Calculated properties

compound, symmetry, system, functional, remark, result, observed
Al3BC, P63/mmc, -, r2SCAN+rVV10, -, heat of formation -0.19 eV per atom, -
CaSb2, P21/m, -, r2SCAN+rVV10, -, solar absorptance of a flat surface 46 %; localised surface plasmon Q factor (−ε1/ε2) for 633 nm light 0.00; 633 nm reflectivity 57 %; daylight transmittance at a film thickness of 10 nm 20 %; ΔR between polarizations at 633 nm 9 points, -
Ta3Re3SiB2, P-62m, -, DFT (r2SCAN), -, shear modulus 184.3 GPa; elastic modulus 460 GPa, -
Pd2GaSi, Fm-3m, -, linear response in r2SCAN, -, EPC constant λ calculated with r2SCAN 0.92, -
WSnS4, P-6m2, in the unit cell of WReS4, r2SCAN+D3(BJ), doubtful: the gap is so narrow that the bands may be crossed or inverted, theoretical smallest direct gap 1.206 eV, -
Cs2SF6, P-3m1, -, r2SCAN+rVV10, -, maximum zone-center phonon frequency without the nonanalytic correction 527 cm-1, -
YFeCo2, R-3m, -, DFT (PBE), -, heat of formation -0.17 eV per atom, -
Sr2AlWO6, I4/mmm, -, r2SCAN+U, -, ρ 6.84 g/cm^3; decomposition energy ΔEd (compound minus competing phases) 14 meV atom⁻¹, -
D022 tantalum trialuminide, -, (110) plane strained biaxially by -3.6%, EAM (force field), -, cell volume per atom 16.1 A^3/atom, "unstrained TaAl3 (I4/mmm): volume 15.75 Å³/atom (293 K, diffraction)"
Al2O2(O2), C2/m, -, hybrid DFT (HSE06), -, magnetic moment per atom 0.00 μ_B/atom, -
Ag2BeGeTe4, I-4, -, DD-r2SCANH with spin-orbit coupling, -, theoretical energy gap 0.79 eV, -
Bi3Te4I, R3m, -, HSE06 with spin-orbit coupling, -, bandgap calculated using HSE06 with SOC 0.00 eV, -
AlSn2PO6, P-31c, "gap: HSE06, wavelength: 589, thickness: 500", r2SCAN+rVV10, -, theoretical Kane parameter Ep for the transition across the lowest direct bandgap 1.74 eV, -
CsRb3Pd2C4, Cm, -, DFT (PBEsol), -, aggregate shear-wave velocity VS 1.862 km/s; Debye temperature derived from elastic moduli 208.2 K, -
perovskite mercury titanate, R-3c, -, DFT (r2SCAN), -, cell volume per atom 11.4 A^3/atom, -
tetragonal hafnium(II) hydride, -, (001) plane strained biaxially by +1.6%, DFT (PBEsol), -, average DOS within approximately ±0.2 eV of the Fermi level 0.148 states/eV per atom; direction-averaged Drude plasma frequency 4.072 eV; basal-plane Drude plasma energy ħω_p 4.035 eV; c-axis unscreened plasma energy 4.144 eV; orientation-averaged ρλ product 19.54 10⁻¹⁶ Ω m²; (ρλ)_ab 20.04 10⁻¹⁶ Ω m², -
Yb3Rh3Ga8, Immm, -, "PBEsol, quasi-harmonic to first order", -, PBEsol mean coefficient of linear thermal expansion (CLTE) between 300 and 1000 K 15.2 10⁻⁶/K; average linear thermal expansion coefficient at room temperature (PBEsol) 14.6 10⁻⁶/K; mode-averaged Grüneisen parameter at room temperature calculated with the PBEsol functional 1.70; PBEsol thermal pressure coefficient at room temperature 3.97 MPa/K, -
rock salt zinc monoxide, -, (001) plane strained biaxially by -1%, PET-MAD-S 1.6+D3(BJ) (machine-learned potential), -, lowest optical-branch frequency at the BZ center (negative for an imaginary mode) 230.6 cm-1, -
PdCuZn, Cmcm, -, DFT (r2SCAN), -, cell volume per atom 13.2 A^3/atom, -
Tm2Zr2O5Te2, I4/mmm, -, r2SCAN+rVV10, -, bulk modulus B0 54 GPa, -
Li3Sb, Fm-3m, "+1.6% uniaxial strain along [110], other dimensions held", GW (G0W0 from PBEsol), -, theoretical energy gap 1.21 eV, "unstrained Li3Sb (β, Fm-3m): band gap 1.25 eV"
YIrAl, Pnma, -, DFT (r2SCAN), -, ρ 8.93 g/cm^3; cohesive energy 5.96 eV per atom; total density of states (TDOS) at EF 0.55 per eV per atom, -
TlYSe2, P63/mmc, -, r2SCAN+rVV10, -, ρ 6.56 g/cm^3; cohesive energy 4.63 eV per atom, TlYSe2 (monoclinic): density 6.34 g/cm³ (X-ray)
Ba2CoPtO6, C2/m, -, r2SCAN+U, -, ρ 7.17 g/cm^3, -
Hf2ZrS5Te, Cm, "sheet, 1 layer", PBE+D3(BJ), -, energy of cleavage 0.38 J m⁻², -
rock-salt NbC, Fm-3m, -, MACE-MPA-0 (machine-learned potential), -, cell volume per atom 11.4 A^3/atom, volume 11.16 Å³/atom (diffraction)
CaPdAl, Cmcm, -, DFT (r2SCAN), -, cell volume per atom 20.6 A^3/atom, -
TaTiMoP3, P3m1, -, DFT (PBEsol), doubtful, e-ph resistivity at room temperature (I ∥ ab) 79.86 μΩ·cm; c-axis ρe-ph at room temperature 46.02 μΩ·cm; electron-phonon interaction constant lambda 0.279; electronic mean free path at room temperature 5.761 nm, -
TlFeCrF6, I-4m2, -, r2SCAN+U, -, ρ 5.41 g/cm^3; decomposition energy ΔEd (compound minus competing phases) 42 meV atom⁻¹, -
Eu2Ni3Ir, P63/mmc, -, DFT (r2SCAN), -, magnetic moment per atom 2.11 μ_B/atom, -
Lu2TiO5, C2/c, -, DFT (r2SCAN), -, cell volume per atom 12.5 A^3/atom, -
BaBe2(BO3)2, Fddd, -, DFT (r2SCAN), -, ρ 3.78 g/cm^3; decomposition energy ΔEd (compound minus competing phases) -12 meV atom⁻¹; cohesive energy 6.50 eV per atom, -